Simulation summary

Compound; Space group; System; Functional; Remark; Result; experiment
CsCl-type sodium chloride; -; -; r²SCAN; -; "average Bader charge of Na 0.89 e; average Bader charge of Cl -0.89 e"; -
CaGe2O5; Pbam; -; r²SCAN; -; r2SCAN band gap without spin-orbit coupling 3.78 eV; -
polonium dioxide; Fm-3m, No. 225; V_O, in the growth limit that most favours this defect; r²SCAN with HSE06 band edges; -; ΔHf (EF = E_VBM + Eg/2) -0.23 eV; -
Sr8As5Br; I-4, No. 82; -; r²SCAN+rVV10; -; "electron mass m* in the basal (ab) plane 0.65 m0; me* along c 0.17 m0"; -
Ca3SiO; Pnma; Si vacancy; r²SCAN with HSE06 band edges; further charges may be stable; "(2+/+) thermodynamic transition level above the valence band edge 0.60 eV; (2+/+) thermodynamic transition level below the conduction band edge 0.01 eV; (+/0) thermodynamic transition level above the valence band edge 0.61 eV; (+/0) thermodynamic transition level below the conduction band edge 0.00 eV"; -
rock-salt MgSe; Fm-3m; Fe on Mg's site, in the growth that favours it most; r²SCAN with HSE06 band edges; -; ΔHf (EF = E_VBM + Eg/2) 0.60 eV; -
ordered Cd0.75Hg0.25S; P-43m, No. 215; -; HSE03; doubtful: it includes the strain energy of another functional's geometry; mixing energy relative to CdS and HgS in the F-43m structure 0.540 meV atom⁻¹; -
Pd3Sn2S2; I213; -; HSE; -; calculated band gap Eg 0.00 eV; -
PdH; Fm-3m; (110) surface, ending in PdH over PdH; r²SCAN; -; surface formation energy 1.14 J/m^2; -
PuScBaO6; P-31c, No. 163; -; r²SCAN+U; -; "on-site magnetic moment m_Pu 1.24 Bohr magnetons; on-site magnetic moment m_O -0.08 Bohr magnetons"; -
In3Zn4MgCa2; P-4m2, No. 115; -; r²SCAN; -; "L* 81; CIELAB a* -3; CIE b* 2; chroma C* 4"; -
C4H14CuK2N6O8; P21/c; -; r²SCAN+rVV10; -; ΔHf -0.85 eV/atom; -
MgCsAsO4; R-3, No. 148; -; r²SCAN; -; "Cs 5p orbital occupancy per atom 5.9; occupied Cs 5p band center relative to the valence band maximum -6.18 eV; As 4s orbital occupancy per atom 0.5; occupied As 4s band center relative to the valence band maximum -7.87 eV; As 4p orbital occupancy per atom 1.2; occupied As 4p band center relative to the valence band maximum -4.14 eV"; -
C15H17CuN5O; P2_1, No. 4; -; r²SCAN+rVV10; -; "Cu-site Vzz -4.42 ×10²¹ V/m²; EFG asymmetry parameter η at the Cu site 0.96; absolute value of eQV_zz/h at the copper nucleus 23.5 MHz; maximum copper nuclear quadrupole resonance (NQR) frequency 13.4 MHz; O-site Vzz 11.7 ×10²¹ V/m²; EFG asymmetry parameter η at the O site 0.87"; -
58ZrO2·30TiO2·12SiO2 glass; -; -; r²SCAN+rVV10; a learned potential made the glass; mass density (ρ) 4.70 g/cm^3; -
Ti4CoSn; P4/mcc; -; r²SCAN; -; unsigned on-site spin magnetic moment (Ti, w/ SOC) 0.38 Bohr magnetons; -
ScCaRbCl6; P-31c, No. 163; -; HSE; -; "calculated Eg^dir 5.91 eV; calculated band gap including spin-orbit coupling 5.90 eV"; -
Ru2PdRbO8; C2/m, No. 12; -; HSE; -; calculated band gap Eg 1.14 eV; -
InAsSe3; C2/m, No. 12; -; HSE06+SOC; -; "S_undoped(600 K) -312 μV K⁻¹; S_undoped(900 K) -231 μV K⁻¹"; -
K2CAsPO7; P21/m; -; r²SCAN; -; electron effective mass 1.40 m0; -
AgTaWO6; R3; at 300 K; r²SCAN; -; "lattice thermal conductivity (κl) along [100] 4.6 W m-1 K-1; lattice thermal conductivity along the b axis 4.6 W m-1 K-1; LTC along the c-axis 4.6 W m-1 K-1"; -
SrAs3; C2/m; -; r²SCAN; -; lowest zone-center optical phonon frequency (negative if imaginary) 49.33 1/cm; -
NdSe (100) grown on Cu (110), coincidence cell 2; -; -; r²SCAN+rVV10; -; "W_sep 1.70 J/m^2; minimum interfacial distance 2.58 angstrom; contact potential difference -1.98 eV"; -
SrPd5In7; Imm2; -; r²SCAN; -; "average Bader charge of Sr 1.37 e; average Bader charge of Pd -0.63 e; average Bader charge of In 0.26 e"; -
monoclinic nickel diphosphide; -; -; PET-OMat-S (machine-learned potential); -; mean atomic volume 14.9 Å³/atom; volume = 14.50 Å³/atom (diffraction)
Ba3Zr2VO9; C2/m; -; r²SCAN+U; -; "elastic constant C11 304 GPa; elastic constant C12 92.3 GPa; elastic constant C13 102 GPa; elastic constant C22 290 GPa; elastic constant C23 89.8 GPa; elastic constant C33 290 GPa"; -
NbMnBa2O6; I4/mmm, No. 139; calculated at 300 K; r²SCAN+U; -; "intragrain lattice thermal conductivity along a for a grain size of 100 nm 5.2 W m-1 K-1; intragrain lattice thermal conductivity along b for a grain size of 100 nm 5.2 W m-1 K-1; intragrain lattice thermal conductivity along c for a grain size of 100 nm 3.7 W m-1 K-1"; -
SnIn2MnO6; R3, No. 146; -; r²SCAN+U shifted to the HSE06 gap; -; "calculated absorption edge offset above Eg 1.27 eV; optical absorption edge at 10 μm⁻¹ (direct transitions only) 4.14 eV; direct absorption coefficient at 589 nm 0.39 per μm; ideal solar conversion efficiency of a 0.5 micron thick PV cell without phonon-assisted absorption 10.3 %"; -
Lu4Zr3O12; P-1; -; r²SCAN; -; "κph,a (300 K, r2SCAN BTE) 4.74 W m-1 K-1; r2SCAN lattice thermal conductivity κL in the b direction at 300 K from the phonon Boltzmann equation 5.43 W m-1 K-1; phonon thermal conductivity along the c axis at 300 K from r2SCAN Boltzmann transport calculations 4.35 W m-1 K-1; phonon MFP at 50% of cumulative κL at 300 K from the Boltzmann transport equation with r2SCAN 55.1 nm; isotopically pure average lattice thermal conductivity at 300 K (r2SCAN, BTE) 4.93 W m-1 K-1; 4-phonon to total scattering rate ratio for heat-carrying modes (phonon BTE, r2SCAN, 300 K) 7.6 %"; -
Mg3SeS2; Immm; Se on S's site, in the growth that favours it most; r²SCAN with HSE06 band edges; -; "formation energy at the VBM for charge state +1 0.24 eV; formation energy at the VBM for charge state 0 0.04 eV"; -
AlYTeO6; P-31c, No. 163; calculated at 300 K; r²SCAN; -; "phonon thermal conductivity 12 W m-1 K-1; lattice thermal conductivity κ_pure of isotopically pure material 12 W m-1 K-1; κ_lat (grain size 100 nm) 7.3 W m-1 K-1; thermal diffusivity α (lattice only) 4.7 mm²/s; volumetric specific heat at constant volume 2.47 MJ/(m³ K); Cv-weighted anharmonic phonon linewidth as % of frequency 0.90"; -
AlZr3; Pm-3m, No. 221; -; r²SCAN; -; "Drude plasma energy 3.7 eV; ⟨v_F²⟩^(1/2) 0.41 ×10⁶ m/s; DOS at EF summed over both spin channels 0.67 per eV per atom; total e–ph coupling constant 0.45; transport electron-phonon coupling constant 0.44; λtr-weighted median phonon energy 17 meV"; -